{"compound": "B2 nickel monoaluminide (NiAl)", "system": "at a pressure of 7.5 GPa", "method": "PBE", "mean linear thermal expansion coefficient at 300 K [10⁻⁶/K]": 10.30, "mean Grüneisen parameter at 300 K": 1.844, "heat capacity at constant pressure at 300 K [J/(mol K)]": 45.38, "entropy at 298.15 K [J/(mol K)]": 49.70, "observed": "NiAl (CsCl type, Pm-3m) at ambient pressure: standard entropy 12.93 cal/(mol K) (298 K); NiAl (Pm-3m) at ambient pressure: linear thermal expansion coefficient 14.8 10⁻⁶/K (mean up to 800 C), heat capacity 10.984 cal/(mol K) (298 K)"}
{"compound": "L12 AuCu₃", "space_group": "Pm3̄m", "method": "PBEsol", "mean linear thermal expansion coefficient at 300 K [10⁻⁶/K]": 13.63, "mean Grüneisen parameter at 300 K": 2.244, "heat capacity at constant pressure at 300 K [J/(mol K)]": 98.60, "entropy at 298.15 K [J/(mol K)]": 143.08, "observed": "linear thermal expansion coefficient 15.9 10⁻⁶/K (Cu3Au I, ordered, 293 K), heat capacity 24.5 J/(mol K) for Cu0.75Au0.25 (298.15 K, isothermal calorimetry), standard entropy 37.15 J/(mol K) for Cu0.75Au0.25 (S(298.15 K) - S(0) from isothermal calorimetry)"}
{"compound": "W", "space_group": "Im-3m", "method": "PET-OMAD-S (machine-learned potential)", "mean linear thermal expansion coefficient at 300 K [10⁻⁶/K]": 5.205, "mean Grüneisen parameter at 300 K": 1.829, "heat capacity at constant pressure at 300 K [J/(mol K)]": 24.00, "entropy at 298.15 K [J/(mol K)]": 33.83, "observed": "linear thermal expansion coefficient 4.5 10⁻⁶/K (fiber), Grüneisen parameter 1.62 (derived from expansion, compressibility and heat capacity), heat capacity 24.3 J/(mol K) (298.15 K, evaluated compilation), standard entropy 32.6 J/(mol K) (298.15 K, evaluated compilation)"}
{"compound": "B1 lithium bromide (LiBr)", "method": "PBEsol", "mean linear thermal expansion coefficient at 300 K [10⁻⁶/K]": 43.66, "mean Grüneisen parameter at 300 K": 1.926, "heat capacity at constant pressure at 300 K [J/(mol K)]": 50.66, "entropy at 298.15 K [J/(mol K)]": 72.04, "observed": "linear thermal expansion coefficient 49 10⁻⁶/K (rock-salt), Grüneisen parameter 1.834 (rock salt, 300 K), heat capacity 48.94 J/(mol K) (298.15 K), standard entropy 74.27 J/(mol K) (298.15 K)"}